compound  symmetry  case  theory  result  measured
CrNdOS2  C2/m  T/K = 300  r2SCAN  median free path (heat carriers) 47 nm; median speed (heat carriers) 2.8 km/s; median lifetime (heat carriers) 16 ps  -
V4SnSe8  C2/m  -  r2SCAN  formation energy -0.84 eV per atom  -
Al7YN8  Cm  -  r2SCAN  strongest Raman line 749 cm-1; strongest Raman line percent of area 8; strongest Raman line efficiency 22 ×10⁻⁹ per cm per sr; total Raman efficiency 280 ×10⁻⁹ per cm per sr; mean electronic permittivity 4.62  -
OsAlCaO6  P-31c  -  r2SCAN  net magnetic moment 0.11 μB per atom  -
BiAu3Pd4  I4/mmm  -  r2SCAN  resistivity times mean free path along worst axis 18.1 ×10⁻¹⁶ Ω m²  -
Pd3RuAs2  Ibam  -  r2SCAN  interband ε2 (3 eV) 15; interband ε2 (5 eV) 6.9  -
h-boron nitride  -  biaxial ε∥ = -1.2%, (0001) plane  rev-vdW-DF2  lowest optical phonon at the zone centre (negative if imaginary) 47.81 cm⁻¹  -
Ta2WRe  Cmmm  -  r2SCAN  density 18.50 g/cm³; energy above competing phases 150 meV/atom; cohesive energy 7.98 eV/atom; states at Fermi level 0.39 per eV per atom  -
Hf3Ag2  I4/mmm  -  r2SCAN  plasma frequency 3.94 eV; rms Fermi velocity 3.61 ×10⁵ m/s; resistivity times mean free path 12.2 ×10⁻¹⁶ Ω m²; lowest plasma frequency 2.97 eV; highest plasma frequency 4.34 eV; resistivity times mean free path along best axis 10.0 ×10⁻¹⁶ Ω m²  -
InTlF2  Amm2  -  DD-r²SCANH  calculated smallest direct gap 2.953 eV  -
FeAlCrO4  Imma  -  r2SCAN  largest atomic moment 3.23 μB; magnetisation 0.17 T; lead of parallel spins over the best other order -52 meV per magnetic atom  -
copper selenophosphate  Pmn2_1  C(P), substitution level 1/4  r2SCAN  calculated widest gap near the Fermi level 0.394 eV; calculated gap between filled and empty levels 0.000 eV  undoped Cu3PSe4 (Pmn21): band gap = 1.35 eV (optical band gap)